{"formula": "potassium aluminium tetrafluoride", "sg": "P2₁/c", "xc": "HSE06", "calculated minimum vertical gap between the valence and conduction bands [eV]": 9.65}
{"formula": "fcc zirconium", "xc": "r²SCAN", "density of states within about 0.2 eV of the Fermi energy [states/eV per atom]": 1.423, "average Fermi velocity [10⁵ m/s]": 4.941, "Drude plasma energy ħω_p averaged over directions [eV]": 6.547, "ρ_0λ averaged over transport directions [10⁻¹⁶ Ω m²]": 6.170, "total energy relative to the hexagonal close-packed (A3) phase [meV/atom]": 58.10}
{"formula": "BAlSb₂", "sg": "P4̄m2", "xc": "HSE06", "calculated electronic band gap [eV]": 0.59}
{"formula": "In2NAs", "sg": "P3m1", "case": "(11-20) surface, 7.7 Å film", "xc": "PBEsol", "avg. NN distance r_NN [Å]": 2.232, "film thickness (nucleus to nucleus) [Å]": 7.171, "separation of the closest pair of atoms [Å]": 2.066}
{"formula": "NaVTeO6", "sg": "P1", "case": "no spin", "xc": "r²SCAN", "formation energy [eV/atom]": -1.78}
{"formula": "CaNiSn3", "sg": "I4mm", "xc": "r²SCAN", "formation energy [eV/atom]": -0.36}
{"formula": "titanium osmium phosphide TiOsP", "sg": "Pnma", "xc": "r2SCAN+rVV10", "formation energy [eV/atom]": -0.94}
{"formula": "SrPb intermetallic", "sg": "Cmcm", "xc": "PBEsol", "D_calc [g/cm^3]": 6.913, "avg. NN distance r_NN [Å]": 3.262, "a-axis length [Å]": 5.037, "unit cell dimension b [Å]": 12.19, "c [Å]": 4.613, "mean distance d_avg of the 2 nearest atoms from the Pb site [Å]": 3.092, "experiment": "a = 5.018, b = 12.23, c = 4.648 Å (on the paper's own axes)"}
{"formula": "magnesium zinc oxide MgZnO₂", "sg": "P3m1", "case": "+3% uniaxial deformation along [0001]", "xc": "rigid-ion Morse (force field)", "average volume per atom [A^3/atom]": 12.0}
{"formula": "Sc4InN5", "sg": "C2/m", "xc": "r2SCAN+D3(BJ)-ATM", "ε(0)": 41.3}
{"formula": "ThCl₂F₂", "sg": "C2/m", "xc": "r2SCAN+rVV10", "D_calc [g/cm^3]": 5.36, "E_coh [eV/atom]": 5.64}
{"formula": "CaCu3O4", "sg": "Cmmm", "xc": "r2SCAN+rVV10", "D_calc [g/cm^3]": 5.19, "energy relative to the most stable decomposition products [meV/atom]": 80, "E_coh [eV/atom]": 4.62}
{"formula": "crystal of GaAs with zinc doping of 10^20.7 per cm³, thermally annealed at 475 °C following 1000 °C growth at anion share 0.7 under hydrogen at 10^−1 bar", "xc": "HSE (33% exact exchange) defect energies in mass action", "log₁₀ of the valence-band hole concentration in cm⁻³": 20.52, "decimal logarithm of the solubility in atoms per cubic centimetre": 20.35, "supersaturation Δμ [eV]": 0.141}
{"formula": "Ta2NiTe3", "sg": "C2/m", "xc": "r2SCAN+rVV10", "remark": "the magnetic order is undecided", "maximum on-site magnetic moment [μB]": 0.20, "μ_0M [T]": 0.00, "absolute DOS spin polarization at E_F [%]": 0.0, "energetic preference for ferromagnetism over the lowest-lying alternative ordering [meV per magnetic atom]": -3}
{"formula": "alpha-lithium boronitride", "xc": "the Bethe-Salpeter equation (on r2SCAN's bands)", "BSE binding energy of the lowest singlet exciton [eV]": 0.826, "energy of the first non-dark singlet exciton relative to the lowest singlet [meV]": 171, "exciton singlet–triplet splitting [meV]": 169.7}
{"formula": "Pa2O4S", "sg": "Cmmm", "xc": "r²SCAN", "magnetic moment per atom [Bohr magnetons per atom]": 0.00}
{"formula": "cadmium germanium nitride", "sg": "R3̄m", "xc": "PBEsol", "min. optical phonon freq. at Γ (imag. as negative) [cm⁻¹]": 81.53, "direction-averaged lattice contribution to the thermal conductivity at 300 K [W/m-K]": 7.545, "κ_ph(300 K) perpendicular to the c axis [W/m-K]": 8.920, "phonon thermal conductivity along the c-axis at 300 K [W/m-K]": 4.796, "average κ_L at 300 K (isotopically pure) [W/m-K]": 7.697}
{"formula": "LiCo₃Rh₄ intermetallic", "sg": "P4/mmm", "case": "transition: Curie", "xc": "r2SCAN linear response, Monte Carlo", "Curie temperature from linear response [K]": 1120}
{"formula": "HfTaTe6", "sg": "Pm", "xc": "r2SCAN+rVV10", "D_calc [g/cm^3]": 8.31, "energy relative to the most stable decomposition products [meV/atom]": 41, "E_coh [eV/atom]": 4.27, "Fermi-level density of states [per eV per atom]": 0.24}
{"formula": "2H-WSSe", "case": "two-dimensional (2D) nanosheet, 1-layer slab", "xc": "rev-vdW-DF2", "m_h* (harmonic average over directions) [m₀]": 0.475}
{"formula": "SrIrPH", "sg": "P6̄m2", "xc": "r2SCAN+rVV10", "remark": "the magnetic order is undecided", "maximum on-site magnetic moment [μB]": 0.21, "μ_0M [T]": 0.00, "absolute DOS spin polarization at E_F [%]": 0.0, "energetic preference for ferromagnetism over the lowest-lying alternative ordering [meV per magnetic atom]": -3.7}
{"formula": "HgZnSeTe", "sg": "R3m", "case": "-3% uniaxial strain along [0001]", "xc": "Stillinger-Weber (force field)", "min. optical phonon freq. at Γ (imag. as negative) [cm⁻¹]": 56.55}
{"formula": "silicon(IV) oxide", "sg": "C2", "case": "neutral oxygen vacancy (site 4 of 5), periodic cell with 24 atoms", "xc": "PBEsol", "average outward displacement of the defect's nearest neighbors [Å]": -0.280, "max. displacement of host atoms [Å]": 0.311}
{"formula": "Bi₄SeS₅", "sg": "Pm", "case": "two-dimensional (2D) nanosheet, N = 2 layers", "xc": "r2SCAN+D4", "cleavage energy E_cl [J/m^2]": 0.24}
{"formula": "indium monoiodide", "sg": "Cmcm", "case": "under 1 GPa", "xc": "PET-OMAD-S (machine-learned potential)", "G_Hill [GPa]": 11.52, "Hill-averaged Young's modulus [GPa]": 29.96, "ν (Hill average)": 0.300, "polycrystalline P-wave velocity [km s⁻¹]": 2.573, "speed of sound (shear waves, polycrystal) [km s⁻¹]": 1.375, "Debye temperature Θ_D from the average sound velocity [K]": 142.7}
{"formula": "lithium rhodium beryllium silicide LiRh₆Be₃Si", "sg": "P6̄m2", "xc": "r²SCAN", "D_calc [g/cm^3]": 8.01, "E_coh [eV/atom]": 4.88, "Fermi-level density of states [per eV per atom]": 0.709}
{"formula": "LaGaAl", "sg": "P-6m2", "xc": "LDA", "average volume per atom [A^3/atom]": 23.1}
{"formula": "ReRu₂Rh₂Ir₃ intermetallic", "sg": "Cmmm", "xc": "PBE", "bulk modulus B_0 [GPa]": 323}
{"formula": "sodium radium phosphide NaRaP", "sg": "P6₃/mmc", "xc": "HSE06", "calculated electronic band gap [eV]": 1.42}
{"formula": "antifluorite disodium selenide", "sg": "Fm3̄m", "xc": "PBEsol", "a-axis length [Å]": 6.781, "D_calc [g/cm^3]": 2.662, "avg. NN distance r_NN [Å]": 2.936, "shortest Na nearest-neighbour distance [Å]": 2.936, "longest Na–neighbour distance in the first coordination sphere [Å]": 2.936, "experiment": "a = 6.823 Å (antifluorite), density 2.58 g/cm³ (CaF2 type)"}
{"formula": "rock-salt SrS", "sg": "Fm-3m", "case": "at 2 GPa", "xc": "PET-OMat-S (machine-learned potential)", "direction-averaged lattice contribution to the thermal conductivity at 300 K [W/m-K]": 13.84, "average κ_L at 300 K (isotopically pure) [W/m-K]": 13.96}
{"formula": "CsFe₂O₃F", "sg": "P6₃22", "xc": "PBE", "formation energy [eV/atom]": -1.66}